DFT results

r2SCAN run on AcCuC (C2/m) finished: crystallographic density D_x = 8.01 g/cm³, decomposition energy (negative if stable) = 54 meV/atom, cohesive energy per atom = 5.17 eV atom⁻¹, total density of states (TDOS) at E_F = 0.50 per eV per atom
WC run on CaCu2Si2 (I4/mmm) finished: density of states N(E) averaged over approximately E_F ± 0.2 eV = 0.304 states/eV per atom
r²SCANh run on SrAlHO2 (Ima2) finished: computed minimum direct band gap = 4.15 eV, crystallographic density D_x = 4.47 g/cm³
PBEsol run on RbNaHfF6 (P4/nmm) finished: magnetic moment = 0.00 μB/atom
optB88-vdW run on Hf3SSe5 (R3), +1% biaxial strain in the (0001) plane finished: directional harmonic mean hole mass ⟨1/m_h*⟩⁻¹ = 0.606 m₀, energy relative to the unstrained structure = 2.207 meV/atom, average in-plane stress (tensile positive) = 1.378 GPa
r2SCAN run on Hf6GeAs2 (P-62m) finished: average volume per atom = 19.2 Å^3/atom
PBEsol run on TiTaW2 (P4mm) (remark: without LO-TO splitting) finished: top zone-centre optical mode = 281 cm-1
r2SCAN run on Y2RhIr4AlB2 (P4/mbm) finished: heat of formation = -0.89 eV atom⁻¹
r2SCAN run on CaCeGa4 (P6/mmm) finished: average volume per atom = 22.9 Å^3/atom
HSE06 run on FeSi-type RuSi (P213) finished: computed band gap = 0.76 eV [expt.: band gap = 0.26 eV (electrical transport)]
r2SCAN run on AgAl (P-3m1) (remark: doubtful) finished: density of states N(E) averaged over approximately E_F ± 0.2 eV = 0.235 states/eV per atom
r2SCAN run on FeAl(PO4)2 (C2) finished: rigidity modulus = 21.2 GPa, Young's modulus = 38 GPa
r2SCAN run on NaRu4O8 (I4/m) finished: crystallographic density D_x = 6.76 g/cm³, decomposition energy (negative if stable) = 35 meV/atom, cohesive energy per atom = 4.98 eV atom⁻¹, total density of states (TDOS) at E_F = 0.45 per eV per atom
r²SCAN+U run on K3Ni3MnO8 (C2/m) finished: crystallographic density D_x = 4.33 g/cm³, decomposition energy (negative if stable) = 64 meV/atom
r2SCAN run on Hf5Zr4C (P63/mmc) finished: heat of formation = -0.17 eV atom⁻¹
r2SCAN run on Al3Ag (P4/mmm) finished: (ρλ)_avg over directions = 7.669 10⁻¹⁶ Ω m², ρ_0λ within the basal plane = 6.674 10⁻¹⁶ Ω m², ρ × λ parallel to the c axis = 10.92 10⁻¹⁶ Ω m², Poisson's ratio (Voigt–Reuss–Hill average) = 0.291, v_L (polycrystal) = 5.779 km/s, polycrystalline transverse sound velocity = 3.137 km/s
r²SCAN+rVV10 run on Al2SnO4 (Ama2) finished: magnetic moment = 0.00 μB/atom
r²SCAN+rVV10 run on NaCaSb (P-62m) finished: magnetic moment = 0.00 μB/atom
r²SCAN+rVV10 run on Hg4BClF3 (Pm) finished: crystallographic density D_x = 7.26 g/cm³, cohesive energy per atom = 2.91 eV atom⁻¹, total density of states (TDOS) at E_F = 0.08 per eV per atom
r2SCAN run on Ni3In2Ga (P6/mmm) finished: bulk resistivity at room temperature = 7.5 uOhm cm
SevenNet-l3i5 (machine-learned potential) run on PtNi3SiGe3 (Pm) finished: softest optical mode frequency at q = 0 (negative if unstable) = 85.75 cm-1
r2SCAN run on ZnAl2Rh2O7 (R3m) finished: crystallographic density D_x = 5.99 g/cm³, cohesive energy per atom = 5.32 eV atom⁻¹
SevenNet-l3i5 (machine-learned potential) run on VNb2CN2 (P-6m2) finished: softest optical mode frequency at q = 0 (negative if unstable) = -94.52 cm-1
PBEsol+DMFT at 600 K, paramagnetic run on vanadium monosulfide (VS) (P63/mmc), double counting: following, kelvin: 600 finished: charge gap of the paramagnetic DMFT solution = 0.3 eV, largest dynamically screened local magnetic moment along a single axis in the paramagnetic phase (DMFT) = 2.8 Bohr magnetons, largest equal-time local moment along one axis in DMFT = 2.94 Bohr magnetons
r2SCAN run on GeSi3 (Fmm2), +2% uniaxial strain along [100], other dimensions held finished: energy relative to the unstrained structure = 4.883 meV/atom, σ (uniaxial, tension positive) = 3.585 GPa
VASP (PBEsol) run on CuAlS2 with Be impurities at 10^19.58 cm⁻³, obtained under growth conditions of T = 720 °C, anion share 1 and Cu share 0.95 finished: base-10 logarithm of the hole concentration per cm³ = 20.55, base-10 logarithm of the compensating charge per cubic centimeter = 16.84, supersaturation Δμ = -0.219 eV
HSE06 run on SrGaBO4 (Cc) finished: computed minimum direct band gap = 5.69 eV
PBE run on Sb2Se2Te (R3m), 2D slab, 1 layer (remark: doubtful: it includes the strain energy of another functional's geometry) finished: cleavage energy = -0.02 J/m2
PBEsol run on Sn2WSiO8 (R3m) finished: computed band gap = 1.72 eV
r2SCAN run on CsTcH8 (R3m) finished: computed minimum direct band gap = 3.92 eV
PBEsol run on CuAgAl2S4 (I-4) finished: effective mass of electrons = 0.21 m₀
PBEsol+SOC run on ZrSiC2 (R3m), +1.5% uniaxial strain along [0001] finished: directional harmonic mean hole mass ⟨1/m_h*⟩⁻¹ = 0.720 m₀